Calculated properties

r2SCAN with independent particles and optB86b-vdW's gap run on TaI2Cl2 (Immm) finished: independent-particle electronic dielectric constant = 6.79, spread in the absorption edge across light polarizations = 0.17 eV
DFT-PBE run on orthorhombic perovskite sodium manganese trifluoride finished: maximum magnetic moment on an individual atom = 4.15 μB, saturation magnetic polarisation Js = 0.00 T, energy of the lowest non-ferromagnetic order relative to the ferromagnetic state = -56 meV per magnetic atom
optB86b-vdW run on I1 Mg1 Rb2 Sb1 (P4/nmm), spin-restricted finished: V/N = 39.3 Å³ per atom
DFT-PBE run on cubic perovskite CsHgF₃ finished: crystal density = 6.38 g/cm³, E_hull (compound itself excluded from the hull) = -29 meV atom⁻¹, atomization energy per atom = 2.86 eV atom⁻¹
DFT-PBEsol run on BPS₄ (boron thiophosphate) (I4̄) finished: c13 = 36.26 GPa, c33 = 68.18 GPa, c44 = 45.94 GPa, Poisson's ratio from the Hill-averaged bulk and shear moduli = 0.209, polycrystalline P-wave velocity = 5.504 km s⁻¹, shear sound speed (polycrystalline) = 3.340 km s⁻¹
r2SCAN+rVV10 run on Na1 Sb1 Se2 (R3̄m) finished: calculated minimum direct band gap = 1.12 eV [experimental value: Na1 Sb1 Se2 (Fm-3m): band gap = 1.3 eV (298 K, approximate)]
DFT-r2SCAN run on Cu4 Ge2 Ni1 S7 (C2) finished: magnetization M = 0.00 μB/atom
DFT-r2SCAN run on Li2PdCd (Fm-3m) finished: magnetization M = 0.00 μB/atom
DFT-r2SCAN run on Na2 Ni3 S4 (Fmmm) finished: magnetization M = 0.00 μB/atom
BLYP run on Ag1 Al1 (P3̄m1) (remark: doubtful) finished: mean density of states in a window of roughly ±0.2 eV centred on EF = 0.251 states/eV per atom
the RPA on the volume (on PBEsol's orbitals) run on InS (Pnnm) finished: equilibrium volume V0 within the random phase approximation (RPA) = 23.45 Å³ per atom [experimental value: volume = 23.29 Å³/atom (diffraction)]
DFT-HSE06 run on 3R-tungsten diselenide finished: calculated minimum direct band gap = 2.07 eV [experimental value: WSe2 (P63/mmc): smallest direct gap = 1.62 eV (spectroscopic ellipsometry)]
GW (G0W0 from HSE06) run on K2ZnTe2 (I4/mmm), start: HSE06 finished: calculated energy gap = 4.45 eV [experimental value: K2ZnTe2 (Ibam): band gap = 3.0 eV (powder, optical)]
r2SCAN+rVV10 run on Be1 Cl12 Li4 Tl2 (P1) finished: E_form = -1.53 eV atom⁻¹
a learned potential, on a structure that the potential relaxed and DFT didn't run on Be3 Ni4 Si3 (P3m1) finished: MLIP-relaxed volume (no DFT relaxation) = 10.90 Å³ per atom, formation energy from a machine-learning potential on its own relaxed structure without DFT relaxation = -0.419 eV atom⁻¹, MLP-predicted formation energy with respect to competing phases for a structure relaxed by the MLP only, without DFT = 20 meV atom⁻¹
DFT-r2SCAN run on Sr3AsN (Pnma) finished: V/N = 26.4 Å³ per atom
DFT-r2SCAN run on CaAgSnF (P4/nmm), no spin finished: V/N = 20.7 Å³ per atom
DFT-PBE run on Y2Pd2In (P4/mbm) finished: crystal density = 7.50 g/cm³, E_hull (compound itself excluded from the hull) = -11 meV atom⁻¹, atomization energy per atom = 4.49 eV atom⁻¹, DOS at the Fermi level = 0.58 per eV per atom
DFT-r2SCAN run on Dy3CuGeS7 (P63) (remark: without LO-TO splitting) finished: ω_max(Γ) = 428 1/cm
DFT-r2SCAN run on Cu3 La1 O12 Rh4 (Im3̄) finished: E_form = -1.27 eV atom⁻¹
optB88-vdW run on Si2CN4 (Aea2), (100) surface, 13.8 Å film finished: calculated lowest direct band-gap energy E_dir = 3.719 eV
PET-MAD-S 1.6 (machine-learned potential) run on ordered Cd₀.₅Hg₀.₅S (P4̄m2) finished: E_form = -0.53 eV atom⁻¹
DFT (LDA) run on zinc-blende Si₀.₅Ge₀.₅ (remark: without LO-TO splitting) finished: ω_max(Γ) = 418 1/cm [experimental value: Si0.5Ge0.5 (diamond-type random alloy, Fd-3m): highest zone-centre phonon = 490 cm⁻¹ (film, 300 K, Raman scattering)]
DFT-PBEsol run on Al1 C1 Si1 Zr1 (P4/mmm) finished: lowest zone-centre optic mode frequency (negative when imaginary) = -274.1 1/cm
r2SCAN+rVV10 run on K1 P1 Zn1 (P6₃/mmc) finished: elastic shear modulus = 32 GPa, modulus of elasticity = 77 GPa
r2SCAN, averaged at 300 K run on Ag2 Ba1 S2 (I4₁/amd) finished: avg. mh* = 0.80 m_e
DFT-PBEsol run on Al9 Ir3 Pa2 (Cmcm) finished: magnetization M = 0.13 μB/atom
DFT-r2SCAN run on Ba1 Ir1 P1 (P4/nmm) finished: E_form = -0.93 eV atom⁻¹
DFT-PBEsol run on C1 Hf1 N1 Ti1 (P3m1) finished: bulk modulus = 258 GPa
PET-OMAD-S (machine-learned potential) run on SiC (silicon carbide) (P3m1) finished: isotropic shear modulus μ (Hill approximation) = 177.4 GPa, Hill Young's modulus EH = 416.5 GPa, ΔE relative to the ZB phase = 2.61 meV atom⁻¹, Poisson's ratio from the Hill-averaged bulk and shear moduli = 0.174, HV (empirical estimate) = 26.79 GPa, polycrystalline P-wave velocity = 11.82 km s⁻¹ [experimental value: SiC (phase not stated): shear modulus = 168.3 GPa (298 K, sample density 3.128 g/cm3), Poisson's ratio = 0.16 (engineering ceramic), Knoop hardness = 2480 kgf/mm², or 24.32 GPa (single crystal), longitudinal speed of sound = 13.06 km/s; SiC (α, P63mc): Young's modulus = 414 GPa (ceramic)]
DFT-HSE06 run on Br2 In1 Re3 Se4 (C2/m) finished: calculated minimum direct band gap = 2.12 eV
DFT-PBEsol run on BAl2PAs2 (P3m1) (remark: doubtful) finished: orientationally averaged electronic relative permittivity εr,∞ = 10.66, lattice thermal conductivity at 300 K, averaged over x, y and z = 36.47 W m-1 K-1, lattice contribution to the thermal conductivity normal to the c axis at 300 K = 41.14 W m-1 K-1, κph ∥ c at 300 K = 27.12 W m-1 K-1, average lattice thermal conductivity of the isotopically pure crystal at 300 K = 36.70 W m-1 K-1, directionally averaged long-wavelength refractive index = 3.266